Computed values

Formula; Symmetry; System; Functional; Result; measured
hollandite KV4O8 (110) surface; -; -; r²SCAN; work function 3.30 eV; -
hexagonal tellurium (Te); P6_3mc; -; r2SCAN+rVV10; "electron mass (in the ab plane) 0.085 m_e; electron mass (along c) 0.13 m_e"; Te (P3121): electron mass = 0.104 m_e (in the basal plane), electron mass = 0.07 m_e (along c)
tetragonal Y2MnNi4Ge3; P-4m2; -; r²SCAN; "states at the Fermi level per eV per atom of its element (Y 4d) 0.78; states at the Fermi level per eV per atom of its element (Mn 3d) 0.41; states at the Fermi level per eV per atom of its element (Ni 3d) 0.56; states at the Fermi level per eV per atom of its element (Ge 4s) 0.027; states at the Fermi level per eV per atom of its element (Ge 4p) 0.38"; -
cubic elemental chromium (Cr); Pm-3n; -; r²SCAN; "resistivity rise at 300 K 0.41 % per K; resistivity at 77 K 1.5 μΩ cm; resistivity of 8nm wire along best of three axes at 300 K 35 μΩ cm; current weighted mean free path at 300 K 6.6 nm; Drude lifetime at 300 K 16 fs; electronic thermal conductivity by Wiedemann Franz at 300 K 34 W/(m K)"; -
rhombohedral SbP3; R3; -; r²SCAN; volume 23.0 Å³ per atom; -
quartz-type aluminum orthoarsenate; -; F substituting for O, multiplicity 6, Wyckoff letter c, fractional position 0.11, 0.7, 0.28; r2SCAN with HSE06 band edges; "zero phonon line (hole capture at charge 0) 3.44 eV; relaxation energy (hole capture at charge 0) 2.15 eV; mean phonon energy (hole capture at charge 0) 47 meV; lower bound on the Huang Rhys factor (hole capture at charge 0) 45.6; classical barrier to nonradiative capture (hole capture at charge 0) 0.19 eV; emission peak if radiative (hole capture at charge 0) 1.29 eV"; -
orthorhombic Sc2Mn3Co; Cmcm; -; r²SCAN; Curie Weiss temperature -994 K; -
rhombohedral calcium zirconium phosphate (CaZr4(PO4)6); R-3; -; r²SCAN; "electron density of states mass 12 m_e; effective density of conduction states at 300 K 1e+21 per cm³; distance to the next conduction band 0.04 eV; hole mass 6.0 m_e; hole density of states mass 5.9 m_e; effective density of valence states at 300 K 3.6e+20 per cm³"; -
Ti4Rh2Pd3; C2/m; -; r²SCAN; "plasma frequency 2.88 eV; rms Fermi velocity 2.50 ×10⁵ m/s; resistivity times mean free path 16.9 ×10⁻¹⁶ Ω m²; lowest plasma frequency 2.56 eV; highest plasma frequency 3.35 eV; resistivity times mean free path along best axis 12.0 ×10⁻¹⁶ Ω m²"; -
P42/nmc HfO2(100) on F-43m SiC(110); -; -; r2SCAN+rVV10; "work of separation 2.44 J/m²; shortest distance across 1.66 Å; interface dipole -2.94 eV"; -
A15 V3Pt; Pm-3n; -1.5% uniaxial strain along [110]; MEAM (force field); "energy relative to the unstrained cell 1.334 meV/atom; uniaxial stress, positive in tension -2.049 GPa"; -
orthorhombic VAu5; Cmmm; -; r²SCAN; largest spin moment within a sphere 2.54 μB; -
monoclinic FeP2O7; P2_1; -; r2SCAN+U; mean spins with what they induce (Fe) 4 μB; -
zinc blende magnesium selenide; -; O substituting for Se, at the defect's most favorable μ limit; r2SCAN+rVV10 with HSE06 band edges; formation energy with Fermi level in mid gap 1.61 eV; -
tetragonal Ag2MnInSe4; I-4; temperature: 300 K; r2SCAN+rVV10; "frequency below which heat is carried in 100 nm grains (50%) 25 cm-1; frequency below which heat is carried in 100 nm grains (90%) 83 cm-1"; -
CaAu2Ga6; P4/mmm; -; r²SCAN; density 8.22 g/cm³; -